DFT results

r2SCAN predicts that Ti$_4$Ta$_2$Nb$_5$ [P-1, triclinic] has a volume of 17.7 A^3/atom.
PET-MAD-S 1.6 (machine-learned potential) predicts that PbGe$_6$Si [P3m1, trigonal] has a volume of 24.8 A^3/atom.
r2SCAN gives Sc$_5$Ga$_3$ [C2/m, monoclinic] a volume of 20.9 A^3/atom.
r2SCAN predicts that a chemically disordered alloy of YNiSb$_{1-x}$Bi$_x$ (x = 0.514) [F-43m, cubic] has a volume of 21.8 A^3/atom.
rev-vdW-DF2 predicts that dicobalt nitride [Pnnm, orthorhombic] (+2.4% (001) biaxial strain) has a volume of 9.2 A^3/atom. When unstrained Co2N (Pnnm) is measured, the volume is 9.52 Å³/atom (diffraction).
r2SCAN predicts that Mo$_5$B$_2$As [I4/mcm, tetragonal] has a volume of 12.8 A^3/atom.
r2SCAN gives Ba$_3$O$_2$(O$_2$) [C2/m, monoclinic] a volume of 19.3 A^3/atom.
r2SCAN gives RaCdGe [P6$_3$/mmc, hexagonal] a volume of 32.6 A^3/atom.
r2SCAN+U predicts that RbCe$_2$Cl$_6$ [C2/c, monoclinic] has a volume of 34.6 A^3/atom.
PET-OMat-S+D3(BJ) (machine-learned potential) predicts that KRb2P [Fm-3m] has a volume of 33.7 A^3/atom.
r2SCAN predicts that LiBa$_3$Re$_2$O$_9$ [P-3m1, trigonal] has a volume of 13.3 A^3/atom.
PBEsol predicts that BaRuIrAs2 [I-4m2] has a volume of 20.9 A^3/atom.
r2SCAN predicts that Y$_3$SiN [Cmcm, orthorhombic] has a volume of 20.9 A^3/atom.
r2SCAN gives Sr$_4$ThRh$_4$Ge$_4$H$_5$F [I-4m2, tetragonal] a volume of 17.8 A^3/atom.
PET-OMAD-S+D3(BJ) (machine-learned potential) predicts that elemental selenium [P2$_1$, monoclinic] (remark: doubtful) has a volume of 23.5 A^3/atom. Experimentally, Se (P21/c) has a volume of 30.28 Å³/atom (diffraction).
PET-OMat-S (machine-learned potential) gives CoAgAl$_2$ [Fm-3m, cubic] a volume of 14.0 A^3/atom.